First-principles data

[r2SCAN+rVV10] La3Si3Cl2 (C2/m): interband ε2 (3 eV) = 9.3, interband ε2 (5 eV) = 5.8
[DFT-HSE06] Tl3AgPu2Se6 (No. 12): calculated band gap = 0.56 eV
[DFT-HSE06] Cs3LaSm2Te6 (No. 12) (remark: 4f levels left out): calculated band gap = 1.99 eV
[a hybrid's calculation of manganese's light (HSE06 ΔSCF on r2SCAN+U's structure, scaled to measurement)] Zn2SiO4 phase IV: energy of Mn²⁺'s emission = 2.306 eV
[DFT-r2SCAN] Ti2ON2 (P1): electron mass (at 23° from [011]) = 0.83 m_e, electron mass (at 14° from b) = 1.0 m_e, electron mass (at 7° from the normal to the bc plane) = 1.1 m_e
[r2SCANh] Tl2Hg3Te4 (No. 15): magnetic moment = 0.00 μB per atom
[GFN1-xTB (tight binding)] GaAl7P2As6 (Pm), +1% biaxial strain in the (100) plane: volume = 22.0 Å³ per atom
[MACE-MPA-0 (machine-learned potential)] BaAg2SiSTe3 (No. 8): lowest optical phonon at the zone centre (negative if imaginary) = 16.62 cm⁻¹
[MACE-MPA-0 (machine-learned potential)] Sn2Ge3Se6 (C2): formation energy = -0.30 eV per atom
[DFT-r2SCAN] NbNi12Ga3 (No. 123), (114) facet: adsorption energy of H by r2SCAN = -0.92 eV, adsorption energy of Cl by r2SCAN = -2.14 eV, adsorption energy of H less that of Cl by r2SCAN = 1.22 eV
[r2SCAN+rVV10 with HSE06 band edges] CaO(001) with an Ir(111) overlayer: electron barrier = 3.29 eV
[r2SCAN+rVV10] MgCoF5 (No. 15), Au_Mg defect, 1 of 8 replaced (remark: not the ground state): substitution energy = 9.21 eV
[DFT-r2SCAN] Cu2MgO3 (Pmmn): hole mass (along a) = 0.54 m_e, hole mass (along b) = 15 m_e, hole mass (along c) = 39 m_e
[DFT-r2SCAN] LaY2Al (No. 123): states at the Fermi level = 0.64 per eV per atom
[Boltzmann equation in r2SCAN+rVV10] Pb4SnTeS4 (R3m): mean width of the phonons, as a share of their frequency, at 300 K by the Boltzmann equation in r2SCAN = 12.20 %
[DFT-r2SCAN] CaPt12B6 (No. 166): calculated band gap = 0.00 eV